Crystal; Space group; Method; Result; expt.
trigonal Ti3TaAl2C2; P3m1; r²SCAN; "λe-ph 0.19; relative contribution of the three lowest phonon branches to λ 19 %; superconducting Tc 0.00 K; Tc (anisotropic) 0.00 K; renormalized Sommerfeld coefficient γ0(1 + λep) 7.1 mJ/(K² mol of formula units); DOS at EF summed over both spin channels 0.32 per eV per atom"; -
Li2AgSn2; I41/amd; PBEsol + SOC; "λe-ph 0.31; relative contribution of the three lowest phonon branches to λ 25 %; superconducting Tc 0.00 K; Tc (anisotropic) 0.00 K; renormalized Sommerfeld coefficient γ0(1 + λep) 3.8 mJ/(K² mol of formula units); DOS at EF summed over both spin channels 0.25 per eV per atom"; -
rhombohedral La8As4PS3; R-3m; r²SCAN; "λe-ph 0.23; relative contribution of the three lowest phonon branches to λ 3 %; superconducting Tc 0.00 K; Tc (anisotropic) 0.00 K; renormalized Sommerfeld coefficient γ0(1 + λep) 15 mJ/(K² mol of formula units); DOS at EF summed over both spin channels 0.33 per eV per atom"; -
tetragonal Pt5InAs; P4/mmm; PBEsol + SOC; "λe-ph 0.10; relative contribution of the three lowest phonon branches to λ 26 %; superconducting Tc 0.00 K; Tc (anisotropic) 0.00 K; renormalized Sommerfeld coefficient γ0(1 + λep) 2.3 mJ/(K² mol of formula units); DOS at EF summed over both spin channels 0.12 per eV per atom"; -
tetragonal scandium digermanide; I4_1/amd; r²SCAN; "λe-ph 0.53; relative contribution of the three lowest phonon branches to λ 12 %; superconducting Tc 1.7 K; Tc (anisotropic) 1.8 K; critical temperature Tc estimated with McMillan's equation 1.9 K; Allen–Dynes Tc 2.0 K"; ScGe2 (ZrSi2 type): superconducting temperature 1.3 K
body-centered tetragonal indium; -; r²SCAN; "λe-ph 1.13; superconducting Tc 4.2 K; Tc (anisotropic) 4.3 K; critical temperature Tc estimated with McMillan's equation 4.2 K; Allen–Dynes Tc 4.6 K; superconducting gap parameter Δ 0.72 meV"; electron–phonon coupling constant 0.805 (inversion of superconducting tunnelling spectra), superconducting temperature 3.408 K (A6)
Zr6Pd7Al16; Fm-3m; r²SCAN; "λe-ph 0.33; relative contribution of the three lowest phonon branches to λ 37 %; superconducting Tc 0.00 K; Tc (anisotropic) 0.00 K; renormalized Sommerfeld coefficient γ0(1 + λep) 21 mJ/(K² mol of formula units); DOS at EF summed over both spin channels 0.23 per eV per atom"; -
Cu7Si; Fm-3m; r²SCAN; "λe-ph 0.20; relative contribution of the three lowest phonon branches to λ 19 %; superconducting Tc 0.00 K; Tc (anisotropic) 0.00 K; renormalized Sommerfeld coefficient γ0(1 + λep) 4.9 mJ/(K² mol of formula units); DOS at EF summed over both spin channels 0.21 per eV per atom"; -
orthorhombic zirconium disilicide; Pnma; r²SCAN; "λe-ph 0.16; relative contribution of the three lowest phonon branches to λ 17 %; superconducting Tc 0.00 K; Tc (anisotropic) 0.00 K; renormalized Sommerfeld coefficient γ0(1 + λep) 1.0 mJ/(K² mol of formula units); DOS at EF summed over both spin channels 0.13 per eV per atom"; -
La7Ni16; I-42m; r²SCAN; "λe-ph 0.42; relative contribution of the three lowest phonon branches to λ 18 %; superconducting Tc 0.26 K; Tc (anisotropic) 0.34 K; critical temperature Tc estimated with McMillan's equation 0.32 K; Allen–Dynes Tc 0.33 K"; -
B2 ScCu; Pm-3m; r²SCAN; "λe-ph 0.49; relative contribution of the three lowest phonon branches to λ 71 %; superconducting Tc 0.67 K; Tc (anisotropic) 0.72 K; critical temperature Tc estimated with McMillan's equation 0.81 K; Allen–Dynes Tc 0.83 K"; superconducting temperature 0.47 K (CsCl type)
TiNb4Mn5; P4/mmm; r²SCAN; "λe-ph 0.14; relative contribution of the three lowest phonon branches to λ 15 %; superconducting Tc 0.00 K; Tc (anisotropic) 0.00 K; renormalized Sommerfeld coefficient γ0(1 + λep) 8.8 mJ/(K² mol of formula units); DOS at EF summed over both spin channels 0.33 per eV per atom"; -